First-principles data

[r2SCAN] gallosilicate bromide sodalite (BrGa3Na4O12Si3), 600 K: lattice thermal conductivity = 1.5 W/(m K), isotopically pure lattice thermal conductivity = 1.5 W/(m K), lattice thermal conductivity in 100 nm grains = 1.2 W/(m K), lattice thermal diffusivity = 0.66 mm²/s, isochoric heat capacity = 2.34 MJ/(m³ K), heat capacity weighted anharmonic linewidth percent of frequency = 5.9
[r²SCAN with spin–orbit coupling] cubic LiMg2Tl (Fm-3m) (remark: The undoped crystal's own electrons and holes change the coefficient by 10 μV/K or more up to 10²¹ per cm³ at 300 K, up to 10²¹ at 600 K and up to 10²¹ at 900 K, and the second set's often at heavier doping and lower temperature too. Those values, of which some even have their sign reversed, hang on the overlap, and on giving electrons and holes the same relaxation time. r2SCAN can close a real gap. HSE06 gives these bands no gap): undoped Seebeck coefficient (300 K) = -5 μV/K, undoped Seebeck coefficient (600 K) = -9 μV/K, undoped Seebeck coefficient (900 K) = -12 μV/K
[r2SCAN] tetragonal LaO4V (I41/a): elastic constant (C16) = -23.4 GPa
[PET-OMAD-S (machine-learned potential)] hexagonal InP (P-6m2): volume = 21.1 Å³/atom; vs experiment: InP (F-43m): volume 25.41 Å³/atom (diffraction)
[r2SCAN] monoclinic Ba2F4MoO3 (Cc): rms displacement along one axis at 298 K (Ba) = 0.098 Å, rms displacement along one axis at 298 K (Mo) = 0.080 Å, rms displacement along one axis at 298 K (O) = 0.113 Å, rms displacement along one axis at 298 K (F) = 0.124 Å
[r2SCAN] monoclinic AlBi2Pd8 (C2/m): states at the Fermi level per eV per atom of its element (Pd 4d) = 0.25, states at the Fermi level per eV per atom of its element (Al 3p) = 0.27, states at the Fermi level per eV per atom of its element (Bi 6s) = 0.056, states at the Fermi level per eV per atom of its element (Bi 6p) = 0.42
[Boltzmann equation in the hybrid HSE06] Ho5CuS4 (C2/m): share of the lattice thermal conductivity that is tunnelling between modes at 300 K by the Boltzmann equation in HSE06 = 0.73 %, mean width of the phonons, as a share of their frequency, at 300 K by the Boltzmann equation in HSE06 = 0.62 %
[r2SCAN] Sr3AgO4 (P4/mmm): shear modulus = 51.3 GPa, Young's modulus = 130 GPa, Poisson ratio = 0.27, density = 5.60 g/cm³, hydrostatic bulk modulus = 94.5 GPa, universal anisotropy index = 0.18
[r²SCAN+rVV10, against HSE06's band edges] triclinic C3H3O3N7 (P-1), Ge atom occupying a N lattice site (Ge_N): defect's donor level, below the conduction-band bottom = 3.05 eV, defect's acceptor level, above the valence-band top = 3.43 eV, defect's deepest level, from the nearer band edge = 1.20 eV
[PBE0] wurtzite AlN (P63mc), S on N's site next to Sc on Al's site: binding energy (positive if they attract) (S_N(+1) + Sc_Al(0) → S_N–Sc_Al(+1)) = 0.02 eV, binding energy (positive if they attract) (S_N(0) + Sc_Al(0) → S_N–Sc_Al(0)) = 0.43 eV
[r²SCAN+rVV10 shifted to the HSE06 gap] C6H4O4N2·2H2O (P-1): refractive index at long wavelengths = 1.73, electronic permittivity = 2.99, refractive index at 589 nm = 1.77, birefringence at long wavelengths = 0.449, birefringence at 589 nm = 0.504, Abbe number = 24
[r2SCAN] cubic AgAlMgZn (F-43m): states at the Fermi level per eV per atom of its element (Ag 4d) = 0.046, states at the Fermi level per eV per atom of its element (Zn 3d) = 0.009, states at the Fermi level per eV per atom of its element (Al 3p) = 0.34
[a dielectric-dependent hybrid with spin–orbit coupling] PbZrO3/PbSnO3 on PbSnO3(001): hole barrier from the first layer into the second = 0.291 eV, calculated first layer's gap = 3.475 eV, calculated second layer's gap = 3.003 eV
[r2SCAN] tetragonal Cu2LaO2S2Y (P4mm): electron Frohlich coupling = 1.29, electron polaron binding = 53 meV, electron polaron mass = 0.53 m_e, hole Frohlich coupling = 2.20, hole polaron binding = 92 meV, hole polaron mass = 1.8 m_e
[r2SCAN] LiBiAs2O7 (C2): mean Bader charge (Li) = 0.92 e, mean Bader charge (Bi) = 2.10 e, mean Bader charge (As) = 2.84 e, mean Bader charge (O) = -1.24 e
[HSE06] cubic N12OP6Zn4 (I-43m): calculated least direct gap = 4.70 eV